Simulation summary

Crystal  Symmetry  System  experimental value  Method  Remark  Result
Sc2S2Te  Immm, #71  under biaxial strain of +3% in the (100) plane  -  PBEsol0  -  calculated smallest direct gap 2.771 eV
wurtzite MgSe  P63mc  -2.25% uniaxial strain along [1-100]  unstrained MgSe (zincblende, F-43m): band gap 4.0 eV  HSE06@PBE  -  calculated smallest direct gap 3.591 eV
PbO  P213  on the lattice of SnO  unstrained PbO (P4/nmm): smallest direct gap 2.84 eV (300 K, optical absorption)  DFT-PBEsol  -  calculated smallest direct gap 1.957 eV
Sb2SeTe2  P-1, #2  -  Sb2SeTe2 (alloy, R-3m): band gap 0.42 eV (98 K, FTIR)  HSE06+D3  -  calculated smallest direct gap 0.421 eV
indium gallium fluoride In2GaF5  I4mm, #107  -  -  GW (G0W0@r²SCAN)  -  calculated smallest direct gap 4.979 eV
In2Ga2SSe3  Pm, #6  under biaxial strain of -3% in the (001) plane  -  HSE06+D3(BJ)  -  calculated smallest direct gap 1.913 eV; strain energy 15.93 meV/atom; mean in-plane stress σ∥ (positive = tensile) -3.562 GPa
K3Sc3Se2STe3  Cm, #8  +1.6% uniaxial strain parallel to [100]  -  hybrid DFT (HSE06)  -  calculated smallest direct gap 2.296 eV
CsGeSbI6  P312, #149  -  -  DFT (LDA)  doubtful: it relaxed to a cell whose proportions differ from the given one's by over 8%  calculated smallest direct gap 2.032 eV
C4H20B4Cl2N2O6  P-1, #2  at 2 gigapascals  -  HSE06+D3  -  calculated smallest direct gap 5.369 eV
BaCa2GaO4F  I4/mcm, #140  at the lattice parameters of BaSr2GaO4F  -  DD-PBE0  -  calculated smallest direct gap 6.198 eV
Mg2GeO4  Fd-3m, #227  +3.6% uniaxial strain parallel to [001]  Mg2GeO4 (spinel, Fd-3m): optical gap 5.1 eV (film, spectroscopic ellipsometry)  DD-r²SCANH  -  calculated smallest direct gap 6.648 eV
orthorhombic BaSi2  -  -  BaSi2 (Pnma): smallest direct gap 1.39 eV (film, 500 nm, 295 K, direct absorption edge from photocurrent spectrum)  SG4  -  calculated smallest direct gap 0.705 eV
Rb2MgSiSe4  I-42m, #121  -  -  DFT (r2SCAN)  -  calculated smallest direct gap 3.353 eV
HgSc4As4Se  R3m, #160  -1.5% uniaxial strain parallel to [11-20]  -  DFT-PBEsol  -  calculated smallest direct gap 1.209 eV
PbZn3Se3Te  P3m1, #156  -  -  hybrid DFT (HSE06)  -  calculated smallest direct gap 1.939 eV; hole conductivity effective mass (directional harmonic mean) 0.372 m₀
magnesium zinc oxide MgZn4O5  I-4, #82  -  Zn0.8Mg0.2O (alloy, Fm-3m): smallest direct gap 4.73 eV (film, abstract says band gap)  HSE12s  -  calculated smallest direct gap 3.330 eV
cotunnite (PbCl2)  Pnma, #62  at 2 gigapascals  PbCl2 (orthorhombic, Pnma) at ambient pressure: band gap 4.86 eV (5 K, from n=1 and n=2 excitons, assumed hydrogenic, exciton series)  hybrid DFT (HSE06)  -  calculated smallest direct gap 5.055 eV
Zr2TiGeO8  Cmmm, #65  -  -  DFT (r2SCAN)  -  calculated smallest direct gap 2.103 eV
C10H6Cl2N2S2  P-1  at 2 GPa  -  DD-RSH-CAM  -  calculated smallest direct gap 4.435 eV
La2TaNbN4O2  Pm, #6  -  -  DFT (LDA)  -  calculated smallest direct gap 1.533 eV
mercury thallium lead chloride HgTl2PbCl4  C2/m, #12  under biaxial strain of -1% in the (100) plane  -  QSGW  -  calculated smallest direct gap 4.346 eV
CO2-I  -  at 4 gigapascals  -  DD-RSH-CAM  -  calculated smallest direct gap 12.42 eV
CsRbK2CdAs2  R3m, #160  -  -  B1WC  -  calculated smallest direct gap 1.513 eV
magnesium hafnium nitride MgHfN2  R-3m, #166  -  -  LAK  -  calculated smallest direct gap 3.053 eV